DFT results

Formula; Symmetry; Case; measured; Theory; Remark; Result
Ir4Zr2MgY; R-3m; -; -; DFT (r2SCAN); -; formation energy from the elements -0.81 eV per atom
Gd3BiO3; C2/m; -; -; DFT (r2SCAN); -; calculated bandgap 0.58 eV
Al4Au3IrY2; P-4m2; -; -; DFT (r2SCAN); -; "shortest Au–Al bond length 2.47 Å; shortest Ir–Al bond length 2.51 Å; shortest Y–Au bond length 3.23 Å"
SnSrO3; Pm-3m; at 10 GPa; SnSrO3 (Pnma) at ambient pressure: volume 13.13 Å³/atom (diffraction); MACE-MPA-0 (machine-learned potential); -; cell volume per atom 13.1 A^3/atom
Sn2Cu2O5; P1; -; -; r2SCAN+rVV10; -; magnetic moment 0.00 Bohr magnetons per atom
ZrHf2N; Pnna; -; -; DFT (r2SCAN); -; "absorption cross section per particle volume (C_abs/V) for a small sphere immersed in water, 400 to 700 nm 17 μm²/μm³; absorption cross section per particle volume (C_abs/V) for a small sphere immersed in water, 700 to 1350 nm 5.4 μm²/μm³"
Co3SmB2; P6/mmm; -; -; DFT (r2SCAN); -; "absorption cross section per particle volume (C_abs/V) for a small sphere immersed in water, 400 to 700 nm 16 μm²/μm³; absorption cross section per particle volume (C_abs/V) for a small sphere immersed in water, 700 to 1350 nm 4.6 μm²/μm³"
MgZn3O4; Cm; -; -; DFT (r2SCAN); signs depend on the cell's orientation; "electro-optical coefficient r42 0.47 pm/V; electro-optical coefficient r23 0.43 pm/V; electro-optical coefficient r53 -0.43 pm/V; electro-optical coefficient r31 -0.20 pm/V"
C20H26N4NiO8; P-1; -; -; hybrid DFT (HSE06); -; calculated bandgap 3.48 eV
Mg4Sb2O9; P-1; -; -; DFT (r2SCAN); -; "B/G ratio 1.79; longitudinal acoustic velocity 7.30 km/s; v_t 4.13 km/s; Debye velocity 4.59 km/s; Debye temperature θ_D 617 K; κ_min 1.8 W m-1 K-1"
Al4RhSrSi2; R-3m; -; -; Meep, on r2SCAN; -; "wire-grid polarizer extinction ratio at 365 nm 28.0 dB; WGP transmittance at 365 nm 65 %"
α-O; -; started as C2/m; -; DFT-LDA; -; cell volume per atom 14.7 A^3/atom
InGe6Te8; R-3; -; -; r2SCAN+rVV10; -; "shear modulus G 9.4 GPa; Young's modulus (Y) 25.0 GPa; Poisson's ratio ν 0.32; mass density 5.71 g/cm³; bulk modulus −V(∂P/∂V) 19.8 GPa; A_U 3.0"
Au2MnNb; P4/mmm; -; -; DFT (r2SCAN); -; "hyperbolic window width 0.00 eV; mean ε2 over 800–2500 nm (interband only, no Drude term) 42"
NiCaO3; I4/mcm; -; -; r2SCAN+U; -; "real part of the dielectric function at 633 nm -0.47; imaginary relative permittivity (2nk) at 633 nm 5.6"
Fe6Rh2Pt; P-3m1; double counting: fixed, bands: r2scan, kelvin: 600; -; r2SCAN+DMFT at 600 K with a fixed double counting, paramagnetic; -; "band gap of the paramagnetic state from DMFT 0.0 eV; DMFT long-time local moment along one axis in the paramagnetic state, maximum over sites 2.60 μB; maximum DMFT instantaneous local moment √⟨m_z²⟩ 2.82 μB"
Sn4TeS3; Pm; -; -; r2SCAN and r2SCAN+rVV10; -; "ε_inf 15.2; ionic dielectric constant 17.5; refr. index 3.90; linear birefringence 0.298; below-gap reflectance 0.351; electronic contribution to the polarizability 42.2 Å³ per formula unit"
Al2Rh3Ti; P4/mmm; -; -; DFT (r2SCAN); -; "reflectivity (450 nm) 42 %; reflectivity (550 nm) 40 %; reflectivity (633 nm) 44 %; reflectivity (650 nm) 45 %"
V4O3F9; P1; -; -; r2SCAN+U; -; "11 component of the elastic stiffness tensor in Voigt notation 74.4 GPa; 12 component of the elastic stiffness tensor in Voigt notation 1.6 GPa; 13 component of the elastic stiffness tensor in Voigt notation -8.1 GPa; 22 component of the elastic stiffness tensor in Voigt notation 138 GPa; 23 component of the elastic stiffness tensor in Voigt notation 25.6 GPa; 33 component of the elastic stiffness tensor in Voigt notation 60.5 GPa"
SnGaHf; Cmcm; -; -; DFT (r2SCAN); -; formation energy from the elements -0.34 eV per atom
Ga2Co2La7; Cmmm; -; -; DFT (r2SCAN); -; "average Bader charge of La 0.89 e; average Bader charge of Co -1.72 e; average Bader charge of Ga -1.39 e"
Ga3ZnAu4La2; P-4m2; -; -; DFT (r2SCAN); -; "average Bader volume of La 22.5 Å3; average Bader volume of Au 25.2 Å3; average Bader volume of Zn 14.8 Å3; average Bader volume of Ga 15.7 Å3"
GaIrSr; P-6m2; -; -; DFT (r2SCAN); -; product of resistivity and electron mean free path along the least favourable axis 28.3 ×10⁻¹⁶ Ω m²
MnFe4N5; I4/m; -; -; DFT (r2SCAN); -; cell volume per atom 9.1 A^3/atom